Calculated properties

Formula, Space group, Case, Theory, Remark, Result, experiment
layered perovskite Sr2TiO4, -, under biaxial strain of -2% in the (001) plane, r2SCAN, doubtful, electron effective mass 0.62 m_e, -
α′-Ag3In, #221, -, r2SCAN, without LO-TO splitting, highest Γ-point phonon frequency 147 cm^-1, -
Ag2Pd3O8, #8, -, PBEsol, -, net magnetization 0.00 μ_B/atom, -
Ca3Gd2Nb5N10, R-3m, -, r2SCAN, the magnetic order is undecided, maximum magnetic moment on an individual atom 6.87 μB; magnetisation μ0M 0.63 T; magnitude of the spin polarisation P at the Fermi energy 2 %; energy gain of the FM state over the most stable alternative spin configuration 0.4 meV per magnetic atom, -
La2TiO3S2, #8, -, G0W0@r2SCAN, -, offset of the lowest direct bandgap above the fundamental bandgap in one-shot GW before excitonic corrections 0.15 eV, -
CaGeSi, #156, -, r2SCAN, -, volume 22.2 Å³/atom, -
stibnite Sb2S3, -, carriers: electrons, "PBEsol, with HSE06's band energies", -, "mobility of electrons along the most favourable axis, calculated with full matrix elements 74 cm²/(V s); weighted electron mobility μ(m*_DOS/me)^(3/2) 45 cm²/(V s); electron momentum relaxation time 9 fs; magnitude of the Seebeck coefficient at an electron concentration of 10¹⁸ cm⁻³ in that model 490 μV/K; percentage of n-type resistivity due to acoustic-phonon scattering, rounded to the nearest 5% 5 %; conduction-band density-of-states mass from the HSE06 band structure 1.26 m_e", -
ZrMoN2(11-20) surface, #187, 8.8-Å-thick slab, PET-OMat-S (machine-learned potential), -, surface energy 1.81 J/m2, -
rock-salt TiN, Fm-3m, +3.6% uniaxial strain along [001], PBEsol, -, volume 9.5 Å³/atom, unstrained TiN (Fm-3m): volume 9.51 Å³/atom (diffraction)
ScAl2, #194, -, PBE, -, volume 18.2 Å³/atom, -
Hg2Sb4O5Br4, C2/c, -, r2SCAN, -, volume 26.1 Å³/atom, -
Ta4Co7Si6, Im-3m, -, PBE, -, mass density 9.98 g/cc; energy relative to competing phases 126 meV per atom; E_coh 6.13 eV atom⁻¹; DOS at the Fermi level 0.80 per eV per atom, -